Compound & Symmetry & Case & Theory & Remark & Result & measured \\
\hline
ordered ZnS$_{0.5}$Se$_{0.25}$Te$_{0.25}$ & #39 & - & PET-OMAD-S (machine-learned potential) & - & transverse sound velocity v$_t$ of the polycrystalline aggregate 2.409 km/s; θ$_D$ from elastic constants 286.1 K & - \\
LiNiAsO$_4$ (10-2) surface & #13 & - & r2SCAN+U & - & surface ionization potential 6.70 eV & - \\
Ba$_2$ZnSb$_2$ & #36 & - & r2SCAN+rVV10 & - & second-order elastic constant C$_{44}$ 15.2 GPa; second-order elastic constant C$_{55}$ 25.7 GPa; second-order elastic constant C$_{66}$ 28.7 GPa & - \\
Ta2Nb4Au3C3 & C2/c & - & DFT (r2SCAN) & - & average atomic basin volume of tantalum from Bader analysis 13.0 Å^3; average atomic basin volume of niobium from Bader analysis 12.9 Å^3; average atomic basin volume of gold from Bader analysis 22.5 Å^3; average atomic basin volume of carbon from Bader analysis 11.2 Å^3 & - \\
Ta3Nb3B4 & Amm2 & - & DFT (r2SCAN) & - & volume-normalized absorption cross section of a small nanosphere in water (400–700 nm) 12 μm²/μm³; volume-normalized absorption cross section of a small nanosphere in water (700–1350 nm) 4.6 μm²/μm³ & - \\
HgCd$_5$S$_3$Se$_3$ & #156 & - & DFT (r2SCAN) & - & minimum optical phonon frequency ω$_{min}$ at the Γ point (imaginary modes negative) 19.14 cm-1 & - \\
Sr$_3$Te$_2$Se & #164 & - & r2SCAN+rVV10 shifted to the HSE06 gap & - & static refractive index n(0) 2.28; high-frequency relative permittivity 5.21; real refractive index (589 nm) 2.43; optical anisotropy Δn in the long-wavelength limit 0.005; refractive-index anisotropy at 589 nm 0.003; photon energy at which the direct absorption coefficient reaches 1 μm⁻¹ 3.21 eV & - \\
α-Al(111)/monoclinic Al$_2$Ge$_2$O$_7$(100) & - & - & r2SCAN+rVV10 with HSE06 band edges & this method failed a lab check: a barrier's change between two metals on one substrate & electron Schottky barrier 1.80 eV; hole Schottky barrier 3.86 eV & - \\
La5CO4 & Immm & - & DFT (r2SCAN) & - & ε′(633 nm) -2.2; ε″(633 nm) 3.7 & - \\
MnIr$_2$Al$_3$ (110) surface & #123 & 8.3 Å thin film & hybrid DFT (HSE06) & - & magnetic moment 0.70 μB per atom & - \\
Na$_2$HgBr$_4$ & #65 & - & hybrid DFT (HSE06) & - & calculated largest eigenvalue gap in the neighborhood of the Fermi level 3.008 eV; calculated energy separation between the highest filled and lowest empty states 3.008 eV & - \\
TaNbNiAl & #216 & with the lattice vectors of TaMoNiAl & DFT (r2SCAN) & - & single-crystal elastic constant C44 35.65 GPa; largest on-site spin moment 0.001 μB; Poisson's ratio (Voigt–Reuss–Hill average) 0.419; polycrystalline P-wave velocity 4.898 km/s; transverse sound velocity v$_t$ of the polycrystalline aggregate 1.826 km/s; θ$_D$ from elastic constants 252.0 K & - \\
cubic Laves phase ZrFe$_2$ & - & - & DFT-PBEsol & - & formation enthalpy -0.31 eV per atom & formation enthalpy = -75 kJ/mol (298.15 K, value recommended from a review of earlier thermodynamic measurements) \\
RbSc$_2$Cl$_7$ & #65 & - & DFT (r2SCAN) & - & minimum optical phonon frequency ω$_{min}$ at the Γ point (imaginary modes negative) 44.25 cm-1; ε$_∞$ (isotropic average) 3.449; polarization-averaged long-wavelength refractive index 1.857 & - \\
Ba$_2$SiN$_2$ & #64 & - & r2SCAN+SOC & The undoped crystal's own electrons and holes change the coefficient by 10 μV/K or more up to 10²⁰ per cm³ at 300 K, up to 10²⁰ at 600 K and up to 10²¹ at 900 K, and the second set's often at heavier doping and lower temperature too. Those values, of which some even have their sign reversed, hang on the overlap, and on giving electrons and holes the same relaxation time. r2SCAN can close a real gap & thermoelectric power of the undoped crystal parallel to the a axis at 300 K 5 uV/K; thermoelectric power of the undoped crystal parallel to the a axis at 600 K -5 uV/K; thermoelectric power of the undoped crystal parallel to the a axis at 900 K -12 uV/K; Seebeck coefficient along b at zero doping and T = 300 K -48 uV/K; Seebeck coefficient along b at zero doping and T = 600 K -23 uV/K; Seebeck coefficient along b at zero doping and T = 900 K -7 uV/K & - \\
magnesite (MgCO3) & R-3c & +0.75% biaxial strain in the (0001) plane & DFT-PBEsol & - & minimum optical phonon frequency ω$_{min}$ at the Γ point (imaginary modes negative) 212.4 cm-1; directionally averaged lattice thermal conductivity κ$_L$ at 300 K 15.12 W/m-K; basal-plane (⊥ c) lattice thermal conductivity at T = 300 K 15.33 W/m-K; lattice thermal conductivity κ$_L$ along c at 300 K 14.70 W/m-K; isotropic average of the lattice thermal conductivity tensor at 300 K in the absence of isotopic disorder 15.48 W/m-K & MgCO3 (R-3c): thermal conductivity = 7.95 W/(m K) (polycrystal, 99% dense, 308 K, measured on a machined disk); unstrained MgCO3 (R-3c): thermal conductivity = 7.32 W/(m K) (polycrystal, 99% dense, 308 K, steady state); unstrained MgCO3 (magnesite, R-3c): thermal conductivity = 5.84 W/(m K) (293 K) \\
Cs$_5$GeAs$_3$ & #62 & absolute temperature 300 K & r2SCAN+rVV10 & - & κ$_L$ 0.31 W/m-K; lattice thermal conductivity κ$_{pure}$ of isotopically pure material 0.31 W/m-K; κ$_{ph}$ with boundary scattering for 100 nm grains 0.28 W/m-K; lattice thermal diffusivity (D$_{lat}$) 0.29 mm²/s; volumetric specific heat at constant volume 1.05 MJ/(m³ K); heat-capacity-weighted anharmonic phonon linewidth as a percentage of frequency 5.1 & - \\
Ba$_4$Sb$_2$O & #107 & - & r2SCAN+SOC & - & spin splitting of the valence band 0.00 meV; magnitude of the conduction-band spin splitting 0.00 meV & - \\
MnSnO(PO$_4$) & #2 & - & r2SCAN+U & - & average manganese spin moment with its induced spin polarisation included 5 μB & - \\
CaNi$_9$Si$_2$ & #141 & - & DFT (r2SCAN) & - & calculated band-gap energy 0.00 eV & - \\
ordered Rb$_{0.5}$Li$_{0.5}$Br$_{0.5}$Cl$_{0.5}$ & #63 & - & r2SCAN+rVV10 & - & energy above the convex hull 3 meV/atom; cohesive energy 3.36 eV per atom; ρ$_{calc}$ 3.08 g/cc & - \\
Pb3Zn3V2TeO14 & P321 & - & hybrid DFT (HSE06) & - & magnetic moment 0.00 μB per atom & - \\
ordered In$_{0.5}$Al$_{0.5}$Sb & #122 & Al 2p3/2 & hybrid DFT (HSE06) & - & binding energy relative to the valence band maximum 72.99 eV & - \\
Ru$_3$Ge$_7$ & #229 & - & DFT (r2SCAN) & - & ρ$_{calc}$ 8.25 g/cc; energy relative to competing phases 88 meV/atom; cohesive energy 4.76 eV per atom; density of states at the Fermi level 0.42 per eV per atom & - \\
Rb$_2$U$_2$O$_7$ & #14 & - & r2SCAN shifted to the HSE06 gap+SOC & - & static refractive index n(0) 1.90; high-frequency relative permittivity 3.62; real refractive index (589 nm) 1.96; optical anisotropy Δn in the long-wavelength limit 0.066; refractive-index anisotropy at 589 nm 0.051; Abbe number 21 & - \\
SrZrO3 & Pnma & temperature: 300 & DFT-PBEsol & - & PBEsol phonon thermal conductivity in the c direction at 300 K from the Boltzmann transport equation 3.40 W/m-K & thermal conductivity = 0.0226 W/(cm K) (ceramic, 298.2 K, 88% dense) \\
SrRhGeSi$_2$ & #107 & - & DFT (r2SCAN) & - & second-order elastic constant C$_{11}$ 139 GPa; second-order elastic constant C$_{12}$ 75.6 GPa; second-order elastic constant C$_{13}$ 73.6 GPa; second-order elastic constant C$_{33}$ 168 GPa; second-order elastic constant C$_{44}$ 49.3 GPa; second-order elastic constant C$_{66}$ 49.0 GPa & - \\
Cs2NaAlCl6 & Fm-3m & - & DFT-PBEsol & - & atomic volume 26.5 Å³/atom & - \\
AuSBr & P21/c & - & r2SCAN+rVV10 & - & in-plane m$_e$* 1.1 m_e; conduction-band density-of-states effective mass 3.8 m_e; CB effective density of states at 300 K 1.9e+20 per cm³; energy difference between the first and second conduction bands 0.00 eV; effective hole mass 1.6 m_e; intralayer hole effective mass 1.5 m_e & - \\
rock-salt SnTe & #225 & -0.8% [001] uniaxial strain & OFR2 & - & strain energy E$_s$ 0.747 meV/atom; uniaxial stress (tension positive) -1.046 GPa & - \\
Sc$_3$SiTe$_2$ (010) surface & #12 & 12.0 Å thin film & DFT (r2SCAN) & - & density of states within about 0.2 eV of the Fermi energy 0.589 states/eV per atom & - \\
Mn2RhSe4 & Cm & at 300 K & DFT (r2SCAN) & - & median speed of heat-carrying phonons along the highest-κ direction 1.5 km/s; median τ of heat-carrying phonons along the κ$_{max}$ direction 4.6 ps & - \\